Computed values

Within r²SCAN, La4Mg3Sn [R-3m] is found to have a La 5d partial density of states at the Fermi level per eV per La atom of 1.41, a La 4f partial density of states at the Fermi level per eV per La atom of 0.13, a Sn 5s partial density of states at the Fermi level per eV per Sn atom of 0.028 and a Sn 5p partial density of states at the Fermi level per eV per Sn atom of 0.40. Within r²SCAN+rVV10 with HSE06 band edges, P on As's site in Ca8AsP3I4 [R-3m] (in the growth that favours it most) is found to have a defect formation energy with E_F halfway between the VBM and CBM of 0.01 eV. Within r²SCAN + SOC, Cr2NiV3 [No. 123] is found to have an anisotropy constant K of -0.34 MJ/m³ and a μ₀M_spin of 0.13 T. epsilon-NTi2 (-4.5% uniaxial strain parallel to [001]) was studied in OFR2, where its V/N equals 11.9 A^3/atom. Measurements on unstrained NTi2 (P42/mnm) find a volume of 12.37 Å³/atom (diffraction). Within r²SCAN, BaNb(BO3)2 [R-3] is found to have an electron effective mass m* of 2.40 m_0. Within r²SCAN + SOC, Pt3Sb [I4/mmm] (remark: The undoped crystal's own electrons and holes change the coefficient by 10 μV/K or more up to 10²¹ per cm³ at 300 K, up to 10²¹ at 600 K and up to 10²¹ at 900 K, and the second set's often at heavier doping and lower temperature too. Those values, of which some even have their sign reversed, hang on the overlap, and on giving electrons and holes the same relaxation time. HSE06 gives these bands no gap) is found to have an intrinsic electrical conductivity divided by the relaxation time at 300 K of 57 ×10¹⁸ per Ω m s, an intrinsic electrical conductivity divided by the relaxation time at 600 K of 57 ×10¹⁸ per Ω m s and an intrinsic electrical conductivity divided by the relaxation time at 900 K of 59 ×10¹⁸ per Ω m s. NbPd3V2 [No. 123] was studied in PBEsol, where its wavenumber of the lowest-lying optical phonon at the Brillouin zone centre (negative if imaginary) equals 86.68 cm-1, its phonon contribution to the basal-plane electrical resistivity at 300 K equals 18.49 uOhm cm, its e-ph resistivity at 300 K (I ∥ c) equals 18.04 uOhm cm, its electron-phonon coupling constant λ equals 0.479 and its electronic mean free path at T = 300 K equals 4.680 nm. Within r²SCAN, NiRh5V6 [No. 71] is found to have a calculated E_gap of 0.00 eV. Within r²SCAN + SOC, Fe4NbTi [No. 216] is found to have a μ₀M_spin of 1.05 T. Within r²SCAN+rVV10 with HSE06 band edges, RbBr(100) covered by Si(100) is found to have a valence band discontinuity ΔE_v (positive if higher in Si) of 2.39 eV and a conduction band discontinuity ΔE_c (positive if higher in Si) of -1.85 eV. Within r²SCAN+rVV10, BaS2Sn [No. 14] is found to have a V/N of 28.8 A^3/atom. In experiments on BaS2Sn (P21/c), the volume is 28.57 Å³/atom (diffraction). Within PBEsol, CaZnOTe [P63mc] is found to have a c13 of 29.52 GPa, a c33 of 77.45 GPa, a c44 of 21.43 GPa, a Poisson's ratio (Voigt–Reuss–Hill average) of 0.292, a v_L (polycrystal) of 4.277 km s⁻¹ and a v_t (polycrystal) of 2.318 km s⁻¹. Within r²SCAN+rVV10, the β-YF3-type YF3(010)/Be(0001) interface is found to have an interlayer distance at the interface of 2.21 angstrom. CoSn [No. 62] was studied in r²SCAN, where its electric field gradient V_zz at Co equals 3.97 ×10²¹ V/m², its quadrupole asymmetry parameter for cobalt equals 0.77, its unsigned quadrupole coupling constant (QCC) of Co equals 40.3 MHz, its max. NQR freq. (Co) equals 8.10 MHz, its electric field gradient V_zz at Sn equals -9.56 ×10²¹ V/m² and its quadrupole asymmetry parameter for tin equals 0.51. Within PET-OMat-S (machine-learned potential), Cr4MoTa5 [No. 123] is found to have an arithmetic mean of the Voigt and Reuss shear moduli of 62.15 GPa, an E_VRH of 170.0 GPa, a c11 of 337.9 GPa, a c12 of 150.0 GPa, a c13 of 151.7 GPa and a c33 of 341.5 GPa. The point defect Te_Cd in CdMgTe2 [No. 31] (at the defect's most favorable μ limit) was studied in r²SCAN+rVV10 with HSE06 band edges, where its defect formation energy with E_F halfway between the VBM and CBM equals 1.58 eV. Within r²SCAN+U, Ca2Fe2O5 [No. 55] is found to have a magnetic moment per atom of 0.00 Bohr magnetons per atom. Within r²SCAN, CaO6Pb2Ru [No. 148] (+1.5% uniaxial strain parallel to [1-100]) is found to have a V/N of 13.8 A^3/atom. Within r²SCAN with HSE06 band edges, the point defect Fe_Mg in As4CdMgSi2 [No. 82] is found to have a no. of unpaired electrons for defect charge +1 of 5, a no. of unpaired electrons for defect charge 0 of 4 and a no. of unpaired electrons for defect charge -1 of 3. Na5O14V7 [No. 1] was studied in r²SCAN+U, where its spin splitting between the valence band edges equals 2.46 eV and its conduction band edge splitting ΔE_c between spin channels equals 0.80 eV. Within Boltzmann equation in r²SCAN, Zn2OSe [I-42d] is found to have a r2SCAN Boltzmann-transport lattice thermal conductivity anisotropy (highest/lowest direction) at 300 K of 1.13, a minimum over directions of the lattice thermal conductivity κ_l at 300 K from r2SCAN Boltzmann transport of 10.84 W/(m K), a r2SCAN average phonon linewidth-to-frequency ratio at 300 K of 1.0 % and a directionally averaged lattice thermal conductivity κ_L at 300 K from the r2SCAN phonon BTE of 11.32 W/(m K). Within r²SCAN+rVV10 with HSE06 band edges, the point defect Ge_As in AlAs2K3 [No. 2] (Wyckoff 2i, x = 0.3, y = 0.66, z = 0.81, growth conditions giving the defect its lowest formation energy) (remark: further charges may be stable) is found to have a defect formation energy with E_F halfway between the VBM and CBM of 0.70 eV. Within r²SCAN, Ca2Ni17 [No. 166] is found to have an ω_p of 3.66 eV, an rms electron group velocity at E_F of 2.64 ×10⁵ m/s, a product of resistivity and mean free path of 13.0 ×10⁻¹⁶ Ω m², a lowest plasma frequency ω_p of 3.51 eV, a maximum plasma energy ħω_p of 3.94 eV and a figure of merit ρλ along the optimal transport axis of 10.9 ×10⁻¹⁶ Ω m². Co2Ni3Rh2 [No. 12] was studied in r²SCAN, where its spontaneous magnetization equals 1.13 T and its Fermi-level spin polarization equals -65 %. Within MS-PBEl, Ga2Al4PNAs4 [Cm] (remark: doubtful: it includes the strain energy of another functional's geometry) is found to have a mixing energy relative to GaAl2NAs2 and GaAl2PAs2 in the Imm2 structure of 24.15 meV/atom. Within r²SCAN, MgPt4Zn8 [No. 139] is found to have a bulk resistivity times mean free path along the axis where the product is largest of 17.9 ×10⁻¹⁶ Ω m². the AlFe14Ti (2 0 1) surface [No. 65] was studied in r²SCAN, where its surface formation energy equals 2.51 J/m2. Within PBEsol, SiZn2 [No. 166] (remark: without LO-TO splitting) is found to have a highest-frequency Γ mode without LO–TO splitting of 387 cm-1. AlHf5Zn4 [No. 123] was studied in r²SCAN, where its V/N equals 17.8 A^3/atom. Se3SrTe [No. 62] was studied in r²SCAN+rVV10, where its 5s-projected electron count per Te site in the occupied bands equals 1.8, its DOS-weighted average of E − E_VBM over occupied Te 5s states equals -11.86 eV, its 5p-projected electron count per Te site in the occupied bands equals 3.3, its 4p-projected electron count per Se site in the occupied bands equals 4.8 and its DOS-weighted average of E − E_VBM over occupied Se 4p states equals -2.12 eV. Within r²SCAN, Nb2RhV [No. 40] is found to have a bandwidth of hyperbolic dispersion of 0.00 eV and an average imaginary part of the interband relative permittivity (800–2500 nm) of 71. Br3ClPdTl2 [No. 38] was studied in r²SCAN+rVV10, where its E_f equals -0.79 eV atom⁻¹.